Cu3 Ni3 Sn2 [P-6m2] / DFT (PBEsol) / density of states within about 0.2 eV of the Fermi level: 0.544 states/eV per atom / shear modulus (Hill average): 57.58 GPa / Young's modulus (Hill average): 154.3 GPa / elastic constant C11: 224.8 GPa / elastic constant C12: 123.8 GPa / elastic constant C13: 120.2 GPa
rock-salt ScS [Fm-3m], (110) surface, 7.3 Å film / DFT (r2SCAN) / density of states within about 0.2 eV of the Fermi level: 0.548 states/eV per atom
hcp La [P6_3/mmc], 2 GPa / DFT (PBE) / density of states within about 0.2 eV of the Fermi level: 1.859 states/eV per atom
alpha-Sn [Fd-3m], +1% [111] uniaxial strain / DFT (PBEsol) / density of states within about 0.2 eV of the Fermi level: 0.074 states/eV per atom / energy relative to the unstrained cell: 0.564 meV/atom / uniaxial stress, positive in tension: 0.566 GPa
Ti2CGe MAX phase [P63/mmc], at 9 GPa / DFT (LDA) (remark: doubtful) / density of states within about 0.2 eV of the Fermi level: 0.358 states/eV per atom
α-Ta2C [P-3m1], -2.4% (0001) biaxial strain / DFT (PBEsol) / density of states within about 0.2 eV of the Fermi level: 0.222 states/eV per atom / Drude plasma energy (mean over directions): 3.695 eV / Drude plasma energy (in the basal plane): 3.667 eV / Drude plasma energy (along c): 3.751 eV / resistivity times mean free path, ρλ (mean over directions): 22.21 10⁻¹⁶ Ω m² / resistivity times mean free path, ρλ (in the basal plane): 22.28 10⁻¹⁶ Ω m²
fcc Cu, +0.75% (001) biaxial strain / DFT (PBE) / density of states within about 0.2 eV of the Fermi level: 0.304 states/eV per atom / mean Fermi velocity: 10.90 10⁵ m/s / Drude plasma energy (mean over directions): 8.945 eV / Drude plasma energy (in the basal plane): 8.950 eV / Drude plasma energy (along c): 8.934 eV / resistivity times mean free path, ρλ (mean over directions): 6.789 10⁻¹⁶ Ω m² [observed: unstrained Cu (Fm-3m): plasma energy 8.88 eV (Drude fit to measured dielectric function), plasma energy 9.3 eV (optical constants), plasma energy 8.76 eV (Drude fit to optical data)]
shandite-type Ni3Sn2S2 [R-3m], +2.4% uniaxial strain along [0001] / DFT (LDA) / density of states within about 0.2 eV of the Fermi level: 0.553 states/eV per atom / energy relative to the unstrained cell: 4.021 meV/atom / uniaxial stress, positive in tension: 3.176 GPa
NaTl-type LiGa, -3% (001) biaxial strain / DFT (r2SCAN) (remark: doubtful) / density of states within about 0.2 eV of the Fermi level: 0.088 states/eV per atom
L12 MgAg3 / DFT (PBEsol) / density of states within about 0.2 eV of the Fermi level: 0.279 states/eV per atom / mean Fermi velocity: 12.61 10⁵ m/s / Drude plasma energy (mean over directions): 8.678 eV / resistivity times mean free path, ρλ (mean over directions): 8.538 10⁻¹⁶ Ω m²
Eu1 Te1 [Fm-3m], +2% [111] uniaxial strain, lateral dimensions fixed / DFT (PBEsol) (remark: doubtful) / density of states within about 0.2 eV of the Fermi level: 0.716 states/eV per atom / spin polarisation near the Fermi level: 83.91 %
B1 ZrC, 12 GPa / DFT (PBEsol) / density of states within about 0.2 eV of the Fermi level: 0.149 states/eV per atom / shear modulus (Hill average): 188.8 GPa / Young's modulus (Hill average): 463.4 GPa / elastic constant C11: 601.3 GPa / elastic constant C12: 124.5 GPa / elastic constant C44: 161.4 GPa [observed: ZrC (B1, Fm-3m) at ambient pressure: shear modulus 178 GPa (300 K); ZrC (Fm-3m) at ambient pressure: Young's modulus 388 GPa (polycrystal, 298 K), C11 472 GPa (single crystal, 298 K, carbon-deficient, ZrC0.89 to ZrC0.94); ZrC (rock salt, Fm-3m) at ambient pressure: C12 98.7 GPa (single crystal), C44 159.3 GPa (single crystal)]
rocksalt LaS, +2% (001) biaxial strain / DFT (PBEsol) / density of states within about 0.2 eV of the Fermi level: 0.587 states/eV per atom / mean Fermi velocity: 6.751 10⁵ m/s / Drude plasma energy (mean over directions): 5.674 eV / Drude plasma energy (in the basal plane): 5.586 eV / Drude plasma energy (along c): 5.847 eV / resistivity times mean free path, ρλ (mean over directions): 11.35 10⁻¹⁶ Ω m²
face-centered cubic Pt / DFT (LDA) / density of states within about 0.2 eV of the Fermi level: 1.728 states/eV per atom / mean Fermi velocity: 4.475 10⁵ m/s / Drude plasma energy (mean over directions): 9.029 eV / resistivity times mean free path, ρλ (mean over directions): 3.408 10⁻¹⁶ Ω m² [observed: plasma energy 5.15 eV (Drude fit by eye to infrared optical constants)]
B1 In1 Sc3 [Pm-3m], in the Sc3InN lattice / DFT (PBEsol) / density of states within about 0.2 eV of the Fermi level: 0.930 states/eV per atom
Hf1 Nb1 O4 [P-4m2] / BLYP / density of states within about 0.2 eV of the Fermi level: 0.660 states/eV per atom
RuCoGeSi [P4mm] / LDA (VWN) / density of states within about 0.2 eV of the Fermi level: 0.531 states/eV per atom
Mo1 Ru1 [R-3m] / DFT (LDA) / density of states within about 0.2 eV of the Fermi level: 0.984 states/eV per atom / mean Fermi velocity: 5.816 10⁵ m/s
B6 La1 [Pm-3m], -2.4% (001) biaxial strain / DFT (PBEsol) / density of states within about 0.2 eV of the Fermi level: 0.123 states/eV per atom / energy relative to the unstrained cell: 19.47 meV/atom / mean in-plane stress, positive in tension: -13.65 GPa
CoTe [P63/mmc] / vdW-DF-cx (remark: doubtful) / density of states within about 0.2 eV of the Fermi level: 0.894 states/eV per atom / mean Fermi velocity: 3.048 10⁵ m/s
Al1 Ge1 H1 Pb1 [P3m1] / DFT (LDA) / density of states within about 0.2 eV of the Fermi level: 0.119 states/eV per atom
Cu3Au-type Pt3Zn / DFT (r2SCAN) / density of states within about 0.2 eV of the Fermi level: 0.835 states/eV per atom / mean Fermi velocity: 4.629 10⁵ m/s / Drude plasma energy (mean over directions): 6.594 eV / resistivity times mean free path, ρλ (mean over directions): 6.733 10⁻¹⁶ Ω m²
rocksalt ScSb, 4.5 GPa / DFT (r2SCAN) / density of states within about 0.2 eV of the Fermi level: 0.147 states/eV per atom
C15 LaPt2 / DFT (r2SCAN) / density of states within about 0.2 eV of the Fermi level: 0.367 states/eV per atom / Drude plasma energy (mean over directions): 3.119 eV / resistivity times mean free path, ρλ (mean over directions): 25.25 10⁻¹⁶ Ω m²